| compound | space group | system | functional | result | lab value |
|---|---|---|---|---|---|
| LaCrS3 | Cmcm | - | r²SCAN | largest atomic moment 2.76 μB; magnetisation 0.35 T; lead of parallel spins over the best other order 3.6 meV per magnetic atom | - |
| muriate of potash | - | - | PBEsol | static dielectric constant 5 | static permittivity 4.49 (4.2 K) |
| CoMnF₄ | P2, monoclinic | - | r²SCAN+U | largest atomic moment 4.26 μB; magnetisation 0.64 T; lead of parallel spins over the best other order -23 meV per magnetic atom | - |
| TiTcP | Pnma | - | PBE | density 6.89 g/cm³; energy above competing phases 81 meV/atom; cohesive energy 6.15 eV/atom; states at Fermi level 0.63 per eV per atom | - |
| rock-salt HfN | Fm-3m | +2% uniaxial strain along [001] | r²SCAN | density of states within about 0.2 eV of the Fermi level 0.303 states/eV per atom; mean Fermi velocity 10.86 10⁵ m/s; Drude plasma energy (mean over directions) 9.238 eV; Drude plasma energy (in the basal plane) 9.333 eV; Drude plasma energy (along c) 9.045 eV; resistivity times mean free path, ρλ (mean over directions) 6.665 10⁻¹⁶ Ω m² | HfN (Fm-3m): plasma energy 8.09 eV (film, 295 K, Drude-Lorentz fit to published optical spectra), plasma energy 7.3 eV (film, 295 K, Drude-Lorentz fit to published optical spectra), plasma energy 8.01 eV (film, 295 K, Drude-Lorentz fit to published optical spectra) |
| La₂ZrS₅ | Pmc2₁, orthorhombic | - | r²SCAN | density 4.86 g/cm³; cohesive energy 5.78 eV/atom | La2ZrS5 (Pnma): density 5.05 g/cm³ |
| orthorhombic copper germanium selenide | - | - | HSE06 | band gap by HSE06 0.09 eV | band gap 0.78 eV |
| Sn₂CGe | Cm, monoclinic | - | SevenNet-l3i5 (machine-learned potential) | lowest optical phonon at the zone centre (negative if imaginary) 48.18 cm⁻¹ | - |
| LiPtH₂ | P4/mmm, tetragonal | - | r²SCAN | volume 9 Å³ per atom | - |
| LaPdZn | Pnma | - | r²SCAN | density 7.99 g/cm³; energy above competing phases -28 meV/atom; cohesive energy 3.89 eV/atom; states at Fermi level 0.75 per eV per atom | - |
| PtGaGe | F-43m | - | r²SCAN | share of sunlight that a flat surface absorbs 35 %; plasmonic quality −ε1/ε2 at 633 nm 0.40; reflectance at 633 nm 59 %; transmittance of daylight through a film 10 nm thick 30 % | - |
| aluminium antimonide | - | +3% uniaxial strain along [110] | SevenNet-0 (machine-learned potential) | energy relative to the unstrained cell 3.873 meV/atom; uniaxial stress, positive in tension 1.382 GPa | - |
| zinc-blende ZnS | F-43m | - | HSE06 | theoretical band gap 3.5 eV | band gap 3.54 eV (zincblende, 300 K, direct) |
| MnP-type palladium monosilicide | Pnma, orthorhombic | - | PBEsol | elastic Debye temperature 404.1 K | - |
| MoRhCo₂ | P4/mmm, tetragonal | - | MACE-MPA-0 (machine-learned potential) | bulk modulus 245 GPa | - |
| NaInSe₂ | R3̄m, rhombohedral | at 4 GPa | LDA | volume 21 Å³ per atom | NaInSe2 (R-3m) at ambient pressure: volume 23.79 Å³/atom (diffraction) |